DFT results

| Formula | Symmetry | Theory | Result | experiment |
|---|---|---|---|---|
| Co2Si3Ge | Pn-3m | DFT (r2SCAN) | directionally averaged linear coefficient of thermal expansion (CTE) at 300 K 9.143 ×10⁻⁶ K⁻¹; Gruneisen gamma at 300 K 1.815; isobaric heat capacity at 300 K 133.38 J/(mol K); entropy at 298.15 K 136.08 J/(mol K) | - |
| indium niobate (InNbO4) | C2/m | PET-OMAD-S (machine-learned potential) | directionally averaged linear coefficient of thermal expansion (CTE) at 300 K 2.667 ×10⁻⁶ K⁻¹; Gruneisen gamma at 300 K 0.549; isobaric heat capacity at 300 K 116.52 J/(mol K); entropy at 298.15 K 126.90 J/(mol K) | - |
| V | Im-3m | DFT (PBEsol) | directionally averaged linear coefficient of thermal expansion (CTE) at 300 K 8.059 ×10⁻⁶ K⁻¹; Gruneisen gamma at 300 K 1.534; isobaric heat capacity at 300 K 24.59 J/(mol K); entropy at 298.15 K 30.03 J/(mol K) | linear thermal expansion coefficient = 8.3 10⁻⁶/K (bcc, 273 to 373 K), Grüneisen parameter = 1.324 (derived from tabulated expansion, bulk modulus, density and specific heat), heat capacity = 25.4 J/(mol K) (293 K, sand cast), standard entropy = 28.9 J/(mol K) (298.15 K, evaluated compilation) |
| NaCl-type tin arsenide (SnAs) | - | DFT (PBEsol) | directionally averaged linear coefficient of thermal expansion (CTE) at 300 K 15.94 ×10⁻⁶ K⁻¹; Gruneisen gamma at 300 K 2.018; isobaric heat capacity at 300 K 50.54 J/(mol K); entropy at 298.15 K 85.14 J/(mol K) | - |
| chalcopyrite silver gallium sulfide (AgGaS2) | I-42d | DFT (r2SCAN) | directionally averaged linear coefficient of thermal expansion (CTE) at 300 K 6.419 ×10⁻⁶ K⁻¹; Gruneisen gamma at 300 K 0.767; isobaric heat capacity at 300 K 91.28 J/(mol K); entropy at 298.15 K 137.36 J/(mol K) | linear thermal expansion coefficient = 3.33 10⁻⁶/K (chalcopyrite, 301 K, average over axes, X-ray powder diffraction), heat capacity = 97.6 J/(mol K) (292 K), standard entropy = 145.1 J/(mol K) (298 K, EMF) |
| PtO | P42/mmc | PET-OMAD-S (machine-learned potential) | directionally averaged linear coefficient of thermal expansion (CTE) at 300 K 5.237 ×10⁻⁶ K⁻¹; Gruneisen gamma at 300 K 1.201; isobaric heat capacity at 300 K 38.30 J/(mol K); entropy at 298.15 K 43.92 J/(mol K) | - |
| CaIn3Pd4 | Im-3m | DFT (PBEsol) | directionally averaged linear coefficient of thermal expansion (CTE) at 300 K 18.31 ×10⁻⁶ K⁻¹; Gruneisen gamma at 300 K 2.783; isobaric heat capacity at 300 K 204.56 J/(mol K); entropy at 298.15 K 342.24 J/(mol K) | - |
| alpha-aluminum fluoride (AlF3) | - | DFT (PBEsol) | directionally averaged linear coefficient of thermal expansion (CTE) at 300 K 20.13 ×10⁻⁶ K⁻¹; linear thermal expansion coefficient perpendicular to the c axis at 300 K 28.85 ×10⁻⁶ K⁻¹; linear thermal expansion coefficient parallel to the c axis at 300 K 2.688 ×10⁻⁶ K⁻¹; Gruneisen gamma at 300 K 0.702; isobaric heat capacity at 300 K 75.88 J/(mol K); entropy at 298.15 K 68.60 J/(mol K) | heat capacity = 75.122 J/(mol K) (298.15 K), standard entropy = 66.4 J/(mol K) (hexagonal, 298 K) |
| rock-salt MgSe | Fm-3m | DFT (PBEsol) | directionally averaged linear coefficient of thermal expansion (CTE) at 300 K 16.75 ×10⁻⁶ K⁻¹; Gruneisen gamma at 300 K 1.706; isobaric heat capacity at 300 K 48.24 J/(mol K); entropy at 298.15 K 66.22 J/(mol K) | heat capacity = 47.98 J/(mol K) (rock salt, 298 K), standard entropy = 62.76 J/(mol K) (rock salt, 298 K) |
| cubic TiS2 | Fd-3m | DFT (r2SCAN) | directionally averaged linear coefficient of thermal expansion (CTE) at 300 K 16.03 ×10⁻⁶ K⁻¹; Gruneisen gamma at 300 K 1.390; isobaric heat capacity at 300 K 67.98 J/(mol K); entropy at 298.15 K 77.91 J/(mol K) | TiS2 (A (low-temperature solid), P-3m1): heat capacity = 67.91 J/(mol K) (298 K); TiS2 (C6, P-3m1): linear thermal expansion coefficient = 9.6 10⁻⁶/K (along a, 298 K, Ti1+xS2, x near 0); TiS2 (α, P-3m1): standard entropy = 18.73 cal/(mol K) (298 K) |
| δ1-molybdenum mononitride (MoN) | - | DFT (r2SCAN) | directionally averaged linear coefficient of thermal expansion (CTE) at 300 K 7.261 ×10⁻⁶ K⁻¹; Gruneisen gamma at 300 K 2.383; isobaric heat capacity at 300 K 41.56 J/(mol K); entropy at 298.15 K 39.24 J/(mol K) | - |
| magnesium peroxide (MgO2) | Pa-3 | DFT (r2SCAN) | directionally averaged linear coefficient of thermal expansion (CTE) at 300 K 8.067 ×10⁻⁶ K⁻¹; Gruneisen gamma at 300 K 1.131; isobaric heat capacity at 300 K 53.52 J/(mol K); entropy at 298.15 K 40.89 J/(mol K) | - |